First-principles data

compound	space group	case	functional	remark	result	experiment
La2Ni3ZnGe4	P-4m2	-	r²SCAN	metallic, and in good metals electrons carry most of the heat	bulk over shear modulus 1.91; longitudinal sound speed 4.98 km/s; transverse sound speed 2.77 km/s; mean sound speed 3.08 km/s; Debye temperature 353 K; minimum lattice thermal conductivity 0.87 W/(m K)	-
tugtupite (Na4BeAlSi4O12Cl)	-	300 K	r²SCAN	-	lattice thermal conductivity 3.3 W/(m K); isotopically pure lattice thermal conductivity 3.3 W/(m K); lattice thermal conductivity in 100 nm grains 2.4 W/(m K); lattice thermal diffusivity 1.7 mm²/s; isochoric heat capacity 1.95 MJ/(m³ K); heat capacity weighted anharmonic linewidth percent of frequency 2.4	-
Cd1 Cs1 La1 O3	P2_1/m, No. 11	-	r2SCAN + SOC	-	valence spin splitting 0.00 meV; valence spin splitting coefficient α 0.00 eV Å; conduction spin splitting 0.00 meV; conduction spin splitting coefficient α 0.00 eV Å	-
Cd1 Hg2 S2 Se1	C2, No. 5	-	PET-OMat-S+D3(BJ) (machine-learned potential)	-	volume 24.0 Å³ per atom	-
F6 Li2 Si1	P321, No. 150	cell parameters taken from Li2GeF6	GGA-PBEsol	-	static permittivity 11.6	-
rhombohedral Bi(0001)/hexagonal ThNi2(10-11)	-	-	r2SCAN+rVV10	-	work of separation 1.52 J/m²; shortest distance across 2.63 Å; contact potential 0.73 eV	-
Ce1 Fe1 Sb2	C2/m, No. 12	-	r²SCAN	-	nearest neighbours (Fe–Fe) 2.67 Å; nearest neighbours (Fe–Sb) 2.71 Å; nearest neighbours (Sb–Sb) 3.01 Å; nearest neighbours (Ce–Sb) 3.24 Å	-
B40Mo31W19Ti10 glass	-	-	r²SCAN	a learned potential made the glass; this method failed its lab check	total thermal conductivity at 300 K 4.75 W/(m K); electronic thermal conductivity at 300 K 4.21 W/(m K); vibrational thermal conductivity at 300 K 0.54 W/(m K)	-
In2 Si1 Te1 (110) surface	I-42d, No. 122	-	r²SCAN	-	surface energy 0.53 J/m²	-
Fe3 Pt1	Fm-3m, No. 225	double counting: fixed, bands: r2scan, kelvin: 600	r2SCAN+DMFT at 600 K with a fixed double counting	-	magnetic ions' share of the states at the poorer edge of the gap by DMFT, taken as 0 if there is no gap or a wide band sets it 0.00 %; mean lasting moment of the Fe atoms by DMFT 2.34 μB	-
Sc2N	R-3m	-	r²SCAN	-	electrons per atom (filled shells, Sc 3d) 1.7; band centre from the Fermi level (filled shells, Sc 3d) -2.14 eV; electrons per atom (filled shells, N 2p) 4.2; band centre from the Fermi level (filled shells, N 2p) -4.37 eV	-
B4 Be5 W2	Fmmm, No. 69	-	GGA-PBEsol	-	density 8.07 g/cm³; energy above competing phases 212 meV/atom; states at Fermi level 0.32 per eV per atom	-
B2 Fe1 Rh3 Ru2 Ti2	Pbam, No. 55	-	r²SCAN	-	field gradient Vzz (Ru) 2.07 ×10²¹ V/m²; field gradient's asymmetry (Ru) 0.58; quadrupole coupling size (Ru) 23.1 MHz; highest NQR line (Ru) 6.55 MHz; field gradient Vzz (B) 0.37 ×10²¹ V/m²; field gradient's asymmetry (B) 0.40	-
K1 Nb3 O8	Cmcm, No. 63	-	MS2	-	calculated band gap 2.94 eV	optical gap 3.7 eV (at an unstated temperature, on a powder)
cubic CdTe	-	interstitial H atom paired with a Na dopant on a Cd site (H_i–Na_Cd)	r²SCAN	-	binding energy (positive if they attract) (Na_Cd(-1) + H_i(+1) → Na_Cd–H_i(0)) 0.61 eV	-
Ag2 Al2 Se3 Te1 (001) surface	C2, No. 5	Se termination above Al, from the bulk band edges	HSE	-	surface ionization energy 6.28 eV	-
Au1 Ni1 Sb2	P-3m1, No. 164	-	r²SCAN	-	states at the Fermi level 0.40 per eV per atom	-
double perovskite La2CoRuO6	-	-	r2SCAN+U	-	electron density of states mass 5.0 m_e; effective density of conduction states at 300 K 2.8e+20 per cm³; distance to the next conduction band of its spin 0.00 eV; hole mass 4.3 m_e; hole density of states mass 6.8 m_e; effective density of valence states at 300 K 4.4e+20 per cm³	-
La1 Sc1 Zn3	Cmcm, No. 63	-	r²SCAN	-	hydrostatic bulk modulus 58.9 GPa	-
Ba2 O6 Pd1 Ti1	Fm-3m, No. 225	-	r²SCAN	-	calculated band gap 0.87 eV	-
Sc5As4S	I4/m	-	r²SCAN	-	states at the Fermi level 0.21 per eV per atom	-
Li4 Pm1 Tb3 Te8	R-3m, No. 166	-	r2SCAN+rVV10	-	energy of formation -1.53 eV per atom	-
TbPtGe	Pnma	-	r²SCAN	-	interband ε2 (3 eV) 12; interband ε2 (5 eV) 10	-
O14 Sr3 Te4 U1	C2/c, No. 15	-	r²SCAN	-	bulk over shear modulus 1.46; longitudinal sound speed 3.47 km/s; transverse sound speed 2.07 km/s; mean sound speed 2.29 km/s; Debye temperature 263 K; minimum lattice thermal conductivity 0.63 W/(m K)	-
Si19 Te8	R3c, No. 161	-	r2SCANh	-	volume 21.6 Å³ per atom	-
Ag1 Cu2 Ir1	P4/mmm, No. 123	at p = 5 GPa	PET-OMat-S (machine-learned potential)	-	lowest optical phonon at the zone centre (negative if imaginary) 91.01 cm⁻¹	-
Ba1 F10 Sc2 Sr1	C2, No. 5	-	sX-LDA	-	calculated band gap 9.10 eV	-
Pt1 Si1 Ti1	P-62m, No. 189	-	r²SCAN	without LO-TO splitting	top optical phonon 412 cm⁻¹	-
Au2 Ba1 Se4 Si1	I222, No. 23	-	r2SCAN and r2SCAN+rVV10	-	highest polar longitudinal frequency 421 cm-1	-
Cu7 Ni2	P-31m, No. 162	-	r²SCAN	-	energy of formation 0.02 eV per atom	-
Pd1 Rh1 Zn2	P4/mmm, No. 123	-	r²SCAN	-	field gradient Vzz (Rh) 1.20 ×10²¹ V/m²; field gradient's asymmetry (Rh) 0.00; field gradient Vzz (Pd) -2.68 ×10²¹ V/m²; field gradient's asymmetry (Pd) 0.00; quadrupole coupling size (Pd) 42.7 MHz; highest NQR line (Pd) 12.8 MHz	-
CsCuCl2	R-3m	-	r2SCAN+rVV10	-	electron mass (in the ab plane) 0.81 m_e; electron mass (along c) 0.54 m_e	-